Compound; Space group; Theory; Result; expt.
Ti4Nb3Rh; Pmmm, no. 47; r²SCAN; "Neel temperature 91 K; mean field temperature 127 K; magnon bandwidth 155 meV"; -
ZnIrTaO6; P4_2nm, no. 102; r²SCAN; "Neel temperature 58 K; mean field temperature 91 K; Curie Weiss temperature -118 K; magnon bandwidth 31 meV; fastest magnon speed 12 km/s; slowest magnon speed 8.3 km/s"; -
CaGd2O4; Cmcm, no. 63; r²SCAN; "Neel temperature 3.9 K; mean field temperature 13 K; Curie Weiss temperature -9.9 K; magnon bandwidth 1.1 meV; fastest magnon speed 0.30 km/s; slowest magnon speed 0.10 km/s"; -
CaVP2O7; P-1, no. 2; r2SCAN+U; "Neel temperature 4.4 K; mean field temperature 38 K; Curie Weiss temperature -32 K; magnon bandwidth 3.8 meV; fastest magnon speed 1.3 km/s; slowest magnon speed 0.78 km/s"; -
MgInVO4; C2/m, no. 12; r2SCAN+U; "Neel temperature 12 K; mean field temperature 44 K; Curie Weiss temperature 35 K; magnon bandwidth 22 meV; fastest magnon speed 1.6 km/s"; -
CaAuF4; I4/mcm, no. 140; r²SCAN; "Neel temperature 18 K; mean field temperature 27 K; Curie Weiss temperature -28 K; magnon bandwidth 14 meV; fastest magnon speed 12 km/s; slowest magnon speed 5.9 km/s"; -
Zn2FeSbO6; P2_1/m, no. 11; r²SCAN; "Neel temperature 149 K; mean field temperature 316 K; Curie Weiss temperature -292 K; magnon bandwidth 35 meV; fastest magnon speed 19 km/s; slowest magnon speed 5.8 km/s"; -
RaLaFeO4; I4mm; r²SCAN; "Neel temperature 328 K; mean field temperature 750 K; Curie Weiss temperature -702 K; magnon bandwidth 84 meV; fastest magnon speed 36 km/s"; -
Sr3ZnRu2O9; P2_1/c, no. 14; r²SCAN; "Neel temperature 183 K; mean field temperature 341 K; Curie Weiss temperature -498 K; magnon bandwidth 58 meV; fastest magnon speed 28 km/s"; -
YCoGa; C2/m; r²SCAN; "Neel temperature 216 K; mean field temperature 775 K; Curie Weiss temperature 686 K; magnon bandwidth 1000 meV"; -
CsMnCr2O8; P-1, no. 2; r2SCAN+U; "Neel temperature 24 K; mean field temperature 59 K; Curie Weiss temperature -40 K; magnon bandwidth 8.9 meV; fastest magnon speed 4.9 km/s"; -
Zn2Fe3RhO8; R-3m, no. 166; r2SCAN+U; "Neel temperature 41 K; mean field temperature 83 K; Curie Weiss temperature 31 K; magnon bandwidth 16 meV; fastest magnon speed 2.0 km/s; slowest magnon speed 0.26 km/s"; -
Sc2FeAl; P4/mmm; r²SCAN; "Neel temperature 869 K; mean field temperature 1230 K; Curie Weiss temperature 1130 K"; -
CaFeO2; P-421m; r²SCAN; "Neel temperature 402 K; mean field temperature 579 K; Curie Weiss temperature -529 K; magnon bandwidth 79 meV; fastest magnon speed 31 km/s; slowest magnon speed 15 km/s"; Néel temperature = 420 K
LiGdNiSn; F-43m, no. 216; r²SCAN; "Neel temperature 18 K; mean field temperature 29 K; Curie Weiss temperature -67 K; magnon bandwidth 3.9 meV; fastest magnon speed 2.2 km/s; slowest magnon speed 1.1 km/s"; -
CuCrO2; C2/m, no. 12; r2SCAN+U; "Neel temperature 10 K; mean field temperature 34 K; Curie Weiss temperature -43 K"; "CuCrO2 (3R delafossite, R-3m): Néel temperature = 23.6 K (long-range helical order; two-dimensional order below 24.2 K); CuCrO2 (R-3m): Curie-Weiss temperature = -199 K"
Rb2CrCl4F2; Fmmm; r2SCAN+U+rVV10; "Neel temperature 3.1 K; mean field temperature 5.1 K; Curie Weiss temperature -5.5 K; magnon bandwidth 1.4 meV; fastest magnon speed 1.0 km/s; slowest magnon speed 0.19 km/s"; -
Ti2O3; Cc, no. 9; r²SCAN; "Neel temperature 140 K; mean field temperature 216 K; magnon bandwidth 208 meV; fastest magnon speed 26 km/s"; -
NaRuO4; I4_1/a, no. 88; r²SCAN; "Neel temperature 54 K; mean field temperature 87 K; Curie Weiss temperature -88 K; magnon bandwidth 64 meV; fastest magnon speed 28 km/s; slowest magnon speed 14 km/s"; -
Li2GeVO5; P4/nmm; r2SCAN+U; "Neel temperature 1.4 K; mean field temperature 2.3 K; Curie Weiss temperature -0.53 K; magnon bandwidth 1.6 meV; fastest magnon speed 1.1 km/s"; Néel temperature = 2.1 K
Sr3CoTaO7; Fmm2, no. 42; r²SCAN; "Neel temperature 298 K; mean field temperature 619 K; Curie Weiss temperature -509 K; magnon bandwidth 96 meV; fastest magnon speed 42 km/s"; -
CoSb2O4; P4_2/m, no. 84; r2SCAN+U; "Neel temperature 32 K; mean field temperature 53 K; Curie Weiss temperature 16 K; magnon bandwidth 16 meV; fastest magnon speed 2.1 km/s"; CoSb2O4 (P42/mbc): Néel temperature = 79 K
Ni2PdF6; P42/mnm; r2SCAN+U; "Neel temperature 85 K; mean field temperature 119 K; Curie Weiss temperature -147 K; magnon bandwidth 36 meV; fastest magnon speed 11 km/s; slowest magnon speed 6.3 km/s"; -
ZnVO(PO4); C2/c, no. 15; r2SCAN+U; "Neel temperature 16 K; mean field temperature 70 K; Curie Weiss temperature 64 K; magnon bandwidth 36 meV; fastest magnon speed 2.1 km/s; slowest magnon speed 0.08 km/s"; -